PaOAt2 (R3m) by r²SCAN+rVV10 -> energy above the ground-state hull 0.0 meV per atom, mass per unit volume 9.73 g/cm³, formation energy with SOC -1.943 eV/atom
FeNi9Sn2 (P4/mmm) by r2SCAN -> Fe 3d orbital occupancy per atom 6.5, normalized first moment of the occupied Fe 3d projected density of states about E_F -3.73 eV, Ni 3d orbital occupancy per atom 8.9, normalized first moment of the occupied Ni 3d projected density of states about E_F -2.02 eV, Sn 5s orbital occupancy per atom 1.5, normalized first moment of the occupied Sn 5s projected density of states about E_F -8.64 eV
ordered In0.6Sc0.4N (C2/m, #12), +3% uniaxial strain along [001], other dimensions held by AK13 -> hole eff. mass (directional harmonic avg.) 0.542 m₀
CsPO2N2H4 (P4_32_12, #96) by r2SCAN -> mass per unit volume 3.12 g/cm³, formation energy with respect to competing phases -33 meV per atom, cohesive energy per atom 4.02 eV/atom
ScCrTeO6(0001) surface (P-31c, #163) by r²SCAN+U (remark: may be polar) -> surface energy per unit area 2.13 J m⁻²
Ba2CuUS5 (Cmc2_1, #36) by r²SCAN+rVV10 -> Bader volume averaged over Ba sites 25.9 Å³, Bader volume averaged over Cu sites 13.6 Å³, Bader volume averaged over U sites 18.7 Å³, Bader volume averaged over S sites 28.8 Å³
ordered CdTe0.75S0.25 (Pmn2_1, #31) by r²SCAN + SOC -> SOC-induced valence-band spin splitting 0.00 meV, α (VB spin splitting) 0.10 eV Å, conduction band spin-splitting energy 0.00 meV
PbZnSe2 (C2/m, #12) by r2SCAN -> volume 24.5 Å³/atom
Mg2Au2Sn (P4/mbm) by r2SCAN -> volume 19.5 Å³/atom
ZrGeSiN4 (Imma, #74), -0.5% biaxial strain in the (001) plane by HSE06 -> computed band gap E_g 1.57 eV
Na4ZnP2 (R-3m, #166) by vdW-DF-cx -> average electron effective mass 0.20 m₀
LaZnGeBr (R-3m, #166) by r²SCAN+rVV10 -> principal component of the electric field gradient at the bromine site -1.32 ×10²¹ V/m², EFG asymmetry parameter η at the Br site 0.00, absolute value of eQV_zz/h at the bromine nucleus 9.87 MHz, highest Br NQR frequency 4.94 MHz
L12 FeNi3 by r²SCAN+D4 -> volume 10.8 Å³/atom; vs experiment: volume = 11.14 Å³/atom (diffraction)
BaP2 (P2_1/c, #14) by r2SCAN -> compression modulus 38 GPa
SrSc2S4 (Pnma, #62) by r2SCAN -> rms displacement u_rms of Sr along [100] at T = 298 K 0.096 angstrom, root-mean-square displacement of strontium atoms along b at 298 K 0.083 angstrom, square root of the c-axis mean-square displacement (MSD) of Sr at 298 K 0.095 angstrom, rms displacement u_rms of Sc along [100] at T = 298 K 0.087 angstrom, root-mean-square displacement of scandium atoms along b at 298 K 0.083 angstrom, square root of the c-axis mean-square displacement (MSD) of Sc at 298 K 0.083 angstrom
ordered ZnSe0.5Te0.5 (Pmmn, #59) by r2SCAN -> volume 21.2 Å³/atom